Computed values

With DFT-r2SCAN, we obtain for tetragonal YSc(AsO4)2 in I-4m2, #119 a largest Pockels coefficient of 1.88 pm/V, a largest n3r of 12.7 pm/V and a largest n3r over the permittivity along the field of 1.09 pm/V.
Calculations on K3Ca2RuO6 in C2/m (at 600 K) with DFT-r2SCAN yield a lattice thermal conductivity (a) of 3.1 W/(m K), a lattice thermal conductivity (b) of 2.8 W/(m K) and a lattice thermal conductivity (c) of 2.5 W/(m K).
Calculations on monoclinic zinc aluminum arsenide (Zn3AlAs3) in P2/m, #10 with r²SCAN+rVV10 yield a computed least direct gap of 0.58 eV.
Experiment gives FeGe (P6/mmm) a bulk modulus of 135 GPa (hexagonal kagome parent cell, single crystal, high-pressure single-crystal XRD). Calculations on kagome FeGe with DFT-r2SCAN yield a bulk modulus of 116 GPa.
Calculations on FrCoBr3 in P63/mmc with r²SCAN+U+rVV10 yield an electron mass (in the ab plane) of 32 m_e and an electron mass (along c) of 18 m_e.
Calculations on MnCoNiIn in F-43m with DFT-HSE06 yield a bulk modulus of 109 GPa.
Calculations on a (110) film of La3CuO6 (about 10 Å thick (on the ordered crystal's own axes)) with OFR2 yield an electron affinity of 4.2 eV.
Calculations on rhombohedral manganese indium gallium sulfide (MnInGaS4) in R3m, #160 (at a temperature of 600 K) with r²SCAN+rVV10 yield a median speed (heat carriers along the best direction) of 1.7 km/s and a median lifetime (heat carriers along the best direction) of 5.4 ps.
Calculations on trigonal Nb3TeI7 in P3m1, #156 with DFT-HSE06 yield a computed least direct gap of 1.17 eV.
With DFT-r2SCAN, we obtain for tetragonal copper palladium tin selenide (Cu2PdSnSe4) in I-42m, #121 (remark: elastically unstable) a density of 6.02 g/cm³.
Calculations on tetragonal intermetallic Sr2NiPt3Al4 in P-4m2, #115 with DFT-r2SCAN yield an interband ε2 (3 eV) of 5.6 and an interband ε2 (5 eV) of 4.6.
Calculations on the (010) face of monoclinic intermetallic Co3Ni8 in C2/m, #12 (Co3Ni8 termination above Co3Ni8) with DFT-r2SCAN yield a tensile surface stress averaged over directions of 2.3 N/m.